Within r2SCAN+rVV10, TaWC<sub>2</sub> (No. 166) is found to have a volume of 10.7 Å³ per atom.

Li<sub>2</sub>VO<sub>2</sub>(PO<sub>4</sub>) (No. 33) was studied in r2SCAN+U, where its volume equals 10.2 Å³ per atom.

RbBiTe2 (R-3m) was studied in r2SCAN+rVV10, where its volume equals 38.2 Å³ per atom.

ZrIBr (No. 11) (no spin) was studied in HSEsol, where its volume equals 29.4 Å³ per atom.

LiSr<sub>2</sub>Ge<sub>6</sub> (No. 8) was studied in r²SCAN, where its volume equals 23.9 Å³ per atom.

Within GGA-PBEsol, ordered K<sub>0.25</sub>Li<sub>0.75</sub>F (No. 221) is found to have a volume of 12.2 Å³ per atom.

Within GGA-PBEsol, Ba2TiSnO6 (P4mm) (-1.5% uniaxial strain along [110]) is found to have a volume of 13.4 Å³ per atom.

Within r2SCAN+rVV10, Hf3TiN2Cl4 (P3m1) is found to have a volume of 16.8 Å³ per atom.

Within r²SCAN, ScBe2C2 (P-3m1) is found to have a volume of 9.1 Å³ per atom.

MoTe<sub>2</sub> (No. 12) was studied in GGA-PBEsol, where its volume equals 25.4 Å³ per atom. In the lab, MoTe2 (P63/mmc) shows a volume of 24.96 Å³/atom (diffraction).

Within r2SCAN+rVV10, Cu2PtBr6 (P-31m) is found to have a volume of 22.6 Å³ per atom.

rock salt MgSe (at 4.5 GPa) was studied in PW91, where its volume equals 19.6 Å³ per atom.